DFT results

Calculations on L12 FePt$_3$ with r2SCAN yield a 50 K vibrational entropy of 17.2 J/(mol K), a 100 K vibrational entropy of 55.6 J/(mol K), a 200 K vibrational entropy of 113.6 J/(mol K), a 298 K vibrational entropy of 151.2 J/(mol K), a 600 K vibrational entropy of 219.6 J/(mol K) and a 1000 K vibrational entropy of 270.4 J/(mol K).
Calculations on Ca$_4$Au$_3$Ge (Pmm2) with r2SCAN yield a formation energy relative to the convex hull of 41 meV per atom, a cohesive energy per atom of 3.60 eV atom⁻¹, a total density of states (TDOS) at E$_F$ of 0.48 per eV per atom, a band-structure Sommerfeld coefficient γ$_{band}$ of 9.04 mJ/(mol K²), a density ρ of 6.83 g/cm3 and a spin-orbit-corrected formation energy per atom of -0.792 eV atom⁻¹.
With r2SCAN, we obtain for Cd3BeS4 (P-43m) a C$_v$(50 K) of 55.2 J/(mol K), a C$_v$(100 K) of 102.4 J/(mol K), a C$_v$(200 K) of 157.6 J/(mol K), a C$_v$(298 K) of 177.6 J/(mol K), a C$_v$(600 K) of 193.6 J/(mol K) and a C$_v$(1000 K) of 197.6 J/(mol K).
With r2SCAN+rVV10, we obtain for KAg$_2$RuBr$_8$ (P$\bar{1}$) a formation energy relative to the convex hull of 41 meV per atom, a cohesive energy per atom of 2.76 eV atom⁻¹, a total density of states (TDOS) at E$_F$ of 0.48 per eV per atom, a band-structure Sommerfeld coefficient γ$_{band}$ of 13.6 mJ/(mol K²) and a density ρ of 4.92 g/cm3.
With a learned potential, harmonic, at constant volume, without any electrons' part, on a structure that the potential relaxed and DFT didn't, we obtain for YCuTeS (P3m1) (element: Cu) a lattice specific heat C$_v$ at 298 K (harmonic phonons, ML potential) of 94.4 J/(mol K).
With PBEsol with the coupling to phonons, we obtain for LaRuSi$_3$ (I4mm) a Sommerfeld coefficient of 6.69 mJ/(mol K²). As measured, LaRuSi3 (I4mm) has a Sommerfeld coefficient of 6.5 mJ/(mol K²) (at a low temperature, by relaxation calorimetry, on a polycrystal).
Calculations on MgMnTeO$_6$ (P$\bar{3}$1c) with r2SCAN+U yield a C$_v$(50 K) of 12.6 J/(mol K), a C$_v$(100 K) of 46.8 J/(mol K), a C$_v$(200 K) of 115.2 J/(mol K), a C$_v$(298 K) of 156.6 J/(mol K), a C$_v$(600 K) of 203.4 J/(mol K) and a C$_v$(1000 K) of 216.0 J/(mol K).
With r2SCAN, we obtain for La$_3$Pd$_3$Zn (Cmcm) a formation energy relative to the convex hull of 43 meV per atom, a cohesive energy per atom of 4.40 eV atom⁻¹, a total density of states (TDOS) at E$_F$ of 0.73 per eV per atom, a band-structure Sommerfeld coefficient γ$_{band}$ of 12.04 mJ/(mol K²) and a density ρ of 7.98 g/cm3.